Calculated properties

cubic Mg1 Ni2 (Fd-3m); r²SCAN; shear modulus μ: 71.5 GPa; elastic modulus: 183 GPa; negative ratio of transverse to axial strain: 0.28; density: 6.14 g/cm^3; inverse volume compressibility: 139 GPa; universal anisotropy: 0.18
Ca2Ag3Ga2 (C2/m); r²SCAN; shear modulus μ: 24.5 GPa; elastic modulus: 64.5 GPa; negative ratio of transverse to axial strain: 0.32; density: 6.03 g/cm^3; inverse volume compressibility: 57.3 GPa; universal anisotropy: 1.4
orthorhombic Dy3 Fe2 Si3 (Cmcm); r²SCAN; shear modulus μ: 61.9 GPa
CoBr2·4H2O (P21/c); r2SCAN+U+rVV10; shear modulus μ: 10.1 GPa; elastic modulus: 25.9 GPa; negative ratio of transverse to axial strain: 0.28; density: 2.86 g/cm^3; inverse volume compressibility: 18.3 GPa; universal anisotropy: 1.3
orthorhombic Al5 Cu1 V6 (Immm); r²SCAN; shear modulus μ: 91.4 GPa; elastic modulus: 220 GPa; negative ratio of transverse to axial strain: 0.20; density: 4.88 g/cm^3; inverse volume compressibility: 123 GPa; universal anisotropy: 0.85
triclinic Ag6 Bi1 F12 (P-1); r²SCAN; shear modulus μ: 10.5 GPa; elastic modulus: 29.5 GPa; negative ratio of transverse to axial strain: 0.41; density: 6.17 g/cm^3; inverse volume compressibility: 50.5 GPa; universal anisotropy: 0.53
tetragonal Co5 Ga1 Mn4 (P4/mmm); r²SCAN; shear modulus μ: 111 GPa; elastic modulus: 279 GPa; negative ratio of transverse to axial strain: 0.26; density: 8.37 g/cm^3; inverse volume compressibility: 191 GPa; universal anisotropy: 0.45
monoclinic O6 Rh1 Sr2 Zn1 (P2_1/c); r²SCAN; shear modulus μ: 51.9 GPa; elastic modulus: 139 GPa; negative ratio of transverse to axial strain: 0.34; density: 5.96 g/cm^3; inverse volume compressibility: 144 GPa; universal anisotropy: 0.42
CrMnNi2 (I4/mmm); r²SCAN; shear modulus μ: 102 GPa; elastic modulus: 251 GPa; negative ratio of transverse to axial strain: 0.24; density: 7.94 g/cm^3; inverse volume compressibility: 158 GPa; universal anisotropy: 0.87
ZB InAs; r2SCAN+rVV10; shear modulus μ: 29 GPa; elastic modulus: 74 GPa [experimental value: shear modulus = 28 GPa, Young's modulus = 76 GPa (polycrystal)]
Nb2CoSi2 (C2/m); r²SCAN; shear modulus μ: 122 GPa; elastic modulus: 307 GPa; negative ratio of transverse to axial strain: 0.26; density: 7.06 g/cm^3; inverse volume compressibility: 210 GPa; universal anisotropy: 0.24
Nb6RhAl (Pm-3); r²SCAN; shear modulus μ: 86.7 GPa; elastic modulus: 226 GPa; negative ratio of transverse to axial strain: 0.30; density: 8.30 g/cm^3; inverse volume compressibility: 190 GPa; universal anisotropy: 0.31
Ru2Sb2O7 (Fd-3m); r²SCAN; shear modulus μ: 118 GPa; elastic modulus: 290 GPa; negative ratio of transverse to axial strain: 0.23; density: 7.24 g/cm^3; inverse volume compressibility: 181 GPa; universal anisotropy: 0.00
Ta4Nb5Ru (P4/mmm); r²SCAN; shear modulus μ: 55.9 GPa; elastic modulus: 153 GPa; negative ratio of transverse to axial strain: 0.37; density: 12.2 g/cm^3; inverse volume compressibility: 201 GPa; universal anisotropy: 0.05
orthorhombic Al1 B4 Mo1 (Immm); r²SCAN; shear modulus μ: 169 GPa; elastic modulus: 416 GPa; negative ratio of transverse to axial strain: 0.23; density: 5.38 g/cm^3; inverse volume compressibility: 250 GPa; universal anisotropy: 0.36
orthorhombic Cr1 Ni1 Si1 (Pnma); r²SCAN; shear modulus μ: 85 GPa
YCrFeSi2 (I-4m2); r²SCAN; shear modulus μ: 83.0 GPa; elastic modulus: 205 GPa; negative ratio of transverse to axial strain: 0.24; density: 5.30 g/cm^3; inverse volume compressibility: 130 GPa; universal anisotropy: 0.51
ErCoGe (Pnma); r²SCAN; shear modulus μ: 69.9 GPa; elastic modulus: 170 GPa; negative ratio of transverse to axial strain: 0.22; density: 9.62 g/cm^3; inverse volume compressibility: 100 GPa; universal anisotropy: 0.35
PdCu6Zn2 (C2/m); r²SCAN; shear modulus μ: 48.4 GPa; elastic modulus: 131 GPa; negative ratio of transverse to axial strain: 0.36; density: 9.30 g/cm^3; inverse volume compressibility: 154 GPa; universal anisotropy: 2.1
cubic Ge6 Ir7 Tm4 (Im-3m); r²SCAN; shear modulus μ: 110 GPa; elastic modulus: 274 GPa; negative ratio of transverse to axial strain: 0.25; density: 14.3 g/cm^3; inverse volume compressibility: 181 GPa; universal anisotropy: 0.02
monoclinic O8 Sb2 Zn3 (C2/c); r²SCAN; shear modulus μ: 51 GPa; elastic modulus: 135 GPa
rhombohedral Ba3 Cu2 Pd7 (R-3m); r²SCAN; shear modulus μ: 32.5 GPa; elastic modulus: 87.2 GPa; negative ratio of transverse to axial strain: 0.34; density: 8.97 g/cm^3; inverse volume compressibility: 90.3 GPa; universal anisotropy: 0.41
triclinic C10H16Li4N2O10 (P-1); r2SCAN+rVV10; shear modulus μ: 11.8 GPa; elastic modulus: 29.6 GPa; negative ratio of transverse to axial strain: 0.25; density: 1.67 g/cm^3; inverse volume compressibility: 13.0 GPa; universal anisotropy: 4.0
Th3V4O16 (P21); r²SCAN; shear modulus μ: 43 GPa; elastic modulus: 114 GPa
diopside-type CaMgGe2O6; r²SCAN; shear modulus μ: 58.6 GPa; elastic modulus: 148 GPa; negative ratio of transverse to axial strain: 0.27; density: 4.28 g/cm^3; inverse volume compressibility: 103 GPa; universal anisotropy: 0.36
VMn5Ru6 (Cmmm); r²SCAN; shear modulus μ: 113 GPa; elastic modulus: 288 GPa; negative ratio of transverse to axial strain: 0.28; density: 9.60 g/cm^3; inverse volume compressibility: 214 GPa; universal anisotropy: 0.56
β-PbF2; r²SCAN; shear modulus μ: 24.7 GPa; elastic modulus: 66.9 GPa; negative ratio of transverse to axial strain: 0.36; density: 7.84 g/cm^3; inverse volume compressibility: 77.3 GPa; universal anisotropy: 0.03 [experimental value: shear modulus = 22.97 GPa (fluorite, single crystal, 300 K, Hill average of single-crystal constants, ultrasonic pulse), Young's modulus = 60.6 GPa (β), Poisson's ratio = 0.33 (β), density = 7.79 g/cm³ (fluorite, single crystal, 300 K, X-ray density), bulk modulus = 60.7 GPa (β)]
rhombohedral Al1 As1 Ga1 Sb1 (R3m); r2SCAN+rVV10; shear modulus μ: 37 GPa; elastic modulus: 93 GPa
tetragonal TlInTe2 (I4/mcm); r2SCAN+rVV10; shear modulus μ: 15.8 GPa; elastic modulus: 39.6 GPa; negative ratio of transverse to axial strain: 0.26; density: 7.27 g/cm^3; inverse volume compressibility: 26.6 GPa; universal anisotropy: 0.24 [experimental value: bulk modulus = 19.4 GPa (tetragonal TlSe-type (B37), powder, high-pressure synchrotron XRD)]
C8H6Br2O4 (P21/c); r2SCAN+rVV10; shear modulus μ: 7.0 GPa; elastic modulus: 18.1 GPa; negative ratio of transverse to axial strain: 0.30; density: 2.41 g/cm^3; inverse volume compressibility: 14.7 GPa; universal anisotropy: 4.8
Nb4Mo2C5 (C2/m); r²SCAN; shear modulus μ: 154 GPa; elastic modulus: 383 GPa
monoclinic Mg4 S6 Si1 (Cc); r²SCAN; shear modulus μ: 21.1 GPa; elastic modulus: 54.0 GPa; negative ratio of transverse to axial strain: 0.28; density: 2.22 g/cm^3; inverse volume compressibility: 40.9 GPa; universal anisotropy: 0.19